Computed values

cubic Al16 Fe7 Ti6(331) surface (#225) was studied in r²SCAN, where its specific surface energy equals 2.0 J/m^2. cubic Au4 Sb3 Sn1 (#221) was studied in r²SCAN, where its compression modulus equals 90 GPa. Ta(110) bonded to MnP-type NiGe(011) was studied in r2SCAN+rVV10 (remark: this method failed its lab check), where its work of separation equals 3.62 J/m^2, its W_ad (capped at 2γ_metal) equals 3.62 J/m^2 and its θ_c equals 75 degrees. hexagonal I1 Li10 N3 (#187) was studied in r²SCAN, where its mean Li Bader volume equals 3.7 Å^3, its mean N Bader volume equals 33.1 Å^3 and its mean I Bader volume equals 50.4 Å^3. Within HISS, tetragonal Pd2 Zn1 Zr1 (#139) is found to have a theoretical energy band gap of 0.0 eV. cubic hafnium(IV) nitride was studied in r²SCAN (remark: signs depend on the cell's orientation), where its piezoelectric stress coefficient e14 equals -1.08 C/m². Within r²SCAN, AuBe5-type LuCu₅ (using the UCu₅ cell parameters) (remark: without LO-TO splitting) is found to have a highest Γ-point phonon frequency of 312 1/cm. Within r²SCAN, tetragonal tantalum arsenide (#109) is found to have a lattice parameter a of 3.441 Å, a cell parameter along the c axis of 11.72 Å, a crystallographic density D_x of 12.24 g/cc and an average nearest-neighbour interatomic distance of 2.610 Å. When it is measured, a = 3.437, c = 11.656 Å (body-centred tetragonal, earlier structural studies).